Measured properties

Dy2O2S (La2O3 type, P-3m1, Z = 1) by measurement -> volume of the unit cell 83 Å³
C20H12FeN8Pt (P-1, 42 atoms per cell, 200 K, diffraction) by measurement -> volume of the unit cell 473 Å³
Rh2MnSn (L21, Fm-3m, 16 atoms per cell, 298 K) by measurement -> volume of the unit cell 244 Å³
ZrO2 (tetragonal, P42/nmc, Z = 2) by measurement -> volume of the unit cell 67 Å³
UNi2Sn (Fm-3m, Z = 4) by measurement -> volume of the unit cell 273 Å³
Hg3O2CrO4 (P3121, 30 atoms per cell, X-ray diffraction) by measurement -> volume of the unit cell 441 Å³
Cr2GaC (MAX phase, P63/mmc, 8 atoms per cell) by measurement -> volume of the unit cell 91 Å³
Cs3Fe2Cl9 (P63/mmc, Z = 2, diffraction) by measurement -> volume of the unit cell 806 Å³